Calculated properties

When LiAlO2 (P41212) is measured, the volume is 10.43 Å³/atom (345 K, diffraction). DFT-r2SCAN gives lithium aluminium oxide (P6<sub>3</sub>mc) an atomic volume of 8.1 Å3/atom.
PBEsol+D3(BJ) gives lithium metagallate (P4/mmm) a lowest Γ-point phonon frequency excluding acoustic modes (imaginary reported as negative) of 152.1 cm-1.
DFT-PBE predicts that AlB<sub>8</sub>Lu (Cmmm) has an atomic volume of 9.8 Å3/atom.
DFT-r2SCAN gives CuIr<sub>2</sub>Zr (P4/mmm) a total magnetic moment per atom of 0.00 μB per atom.